HSE06 run on rhombohedral Ba2BiSbO6 finished: calculated least direct gap = 3.98 eV, calculated band gap with spin-orbit coupling = 2.58 eV, calculated least direct gap with spin-orbit coupling = 3.70 eV
r2SCAN+D3(BJ) run on Ta4MoS3Se7 (space group Cm) finished: density of states within about 0.4 eV of the Fermi level = 0.522 states/eV per atom
r2SCAN run on Pd3PtB (space group Imma) finished: field gradient Vzz (B) = 0.47 ×10²¹ V/m², field gradient's asymmetry (B) = 0.86, quadrupole coupling size (B) = 0.465 MHz, highest NQR line (B) = 0.259 MHz
r2SCAN run on MgZrPt2Sb2 (space group I-42d) finished: electron mass (in the ab plane) = 0.22 m_e, electron mass (along c) = 0.12 m_e
r2SCAN+rVV10 with HSE06 band edges run on Pt(001) coating on Sc2O3(110) finished: electron barrier = 3.21 eV
r2SCAN run on Y2ZrPd5Al2 (space group P4/mbm) finished: mean Bader basin volume (Y) = 15.4 Å³, mean Bader basin volume (Zr) = 14.2 Å³, mean Bader basin volume (Pd) = 24.3 Å³, mean Bader basin volume (Al) = 8.5 Å³
r2SCAN+rVV10 with HSE06 band edges run on BiSb3Se6 (space group P21/m), interstitial Sb (remark: further charges may be stable) finished: transition level above valence band (+3/+1) = 0.68 eV, transition level below conduction band (+3/+1) = 0.15 eV
r2SCAN run on zinc-blende gallium arsenide, H_i migration, -1 charge state finished: migration barrier (in all three dimensions) = 0.97 eV
r2SCAN run on Pt2RhGa (space group Fmmm) finished: field gradient Vzz (Rh) = -3.41 ×10²¹ V/m², field gradient's asymmetry (Rh) = 0.28, field gradient Vzz (Ga) = -5.22 ×10²¹ V/m², field gradient's asymmetry (Ga) = 0.07, quadrupole coupling size (Ga) = 21.6 MHz, highest NQR line (Ga) = 10.8 MHz
r2SCAN run on Ti3Co2Zn3 (space group P-62m) finished: Curie Weiss temperature = 129 K
r2SCAN+rVV10 run on MgWO4(010) on top of PbSe(100) finished: work of separation = 0.376 J/m², shortest distance across = 2.83 Å, interface dipole = -0.0465 eV
r2SCAN+U run on magnesium tellurite (space group Pnma) finished: shear modulus = 63 GPa, Young's modulus = 155 GPa
r2SCAN run on Sc6Co5 (space group Immm) finished: nearest neighbours (Sc–Co) = 2.66 Å
r2SCAN run on KEr2CuSe4 (space group Cmcm), (0 1 1) face finished: surface energy = 0.55 J/m2
r2SCAN run on NiSi0.5Ge0.5(010)/Si0.5Ge0.5(001) interface with Ga substituted for Ge or Si, impurity sheet density 1.62×10¹⁴ cm⁻² (remark: the Fermi level reaches a band edge; an idealized interface; this method failed its lab check) finished: electron barrier = 0.56 eV, hole barrier = 0.04 eV
HSE06 run on rock-salt potassium chloride finished: TO phonon at Γ = 131 cm⁻¹; vs experiment: zone-centre TO phonon 141 cm⁻¹
r2SCAN+U run on Tl2CaFeF6 (space group I4/mmm) finished: effective density of valence states at 300 K = 1.8e+21 per cm³, distance to the next valence band of its spin = 2.62 eV, distance to the valence top of the other spin = 1.86 eV
r2SCAN run on Ca2LaTaO6 (space group Pc) finished: vibrational free energy (50 K) = 58 meV/atom, vibrational free energy (100 K) = 56 meV/atom, vibrational free energy (200 K) = 45 meV/atom, vibrational free energy (298 K) = 26 meV/atom, vibrational free energy (600 K) = -69 meV/atom, vibrational free energy (1000 K) = -253 meV/atom
r2SCAN with HSE06 band edges run on C-type scandia, Na in an interstitial position, optimal growth conditions for forming the defect (remark: further charges may be stable) finished: formation energy with Fermi level in mid gap = 0.97 eV
r2SCAN run on Co5Ni2Rh (space group Pmmn) finished: volume = 11.1 Å³/atom
r2SCAN run on Ca2ZnIn5 (space group I4/mmm) finished: formation energy = -0.35 eV/atom
HSE06+SOC run on CuCo4GaS8 (space group F-43m), n-type carriers finished: Seebeck coefficient at 300 K (doping 1e+18 per cm³) = -648 μV/K, Seebeck coefficient at 300 K (doping 1e+19 per cm³) = -450 μV/K, Seebeck coefficient at 300 K (doping 1e+20 per cm³) = -257 μV/K, Seebeck coefficient at 300 K (doping 1e+21 per cm³) = -94 μV/K
r2SCAN+DMFT at 600 K with a fixed double counting run on HfNbFe3Ru (space group R3m), double counting: fixed, bands: r2scan, kelvin: 600 finished: magnetic ions' share of the states at the poorer edge of the gap by DMFT, taken as 0 if there is no gap or a wide band sets it = 0.00 %
mBEEF run on BaCu2O2 (space group I4_1/amd) finished: volume = 17.0 Å³/atom; vs experiment: volume 16.48 Å³/atom (diffraction)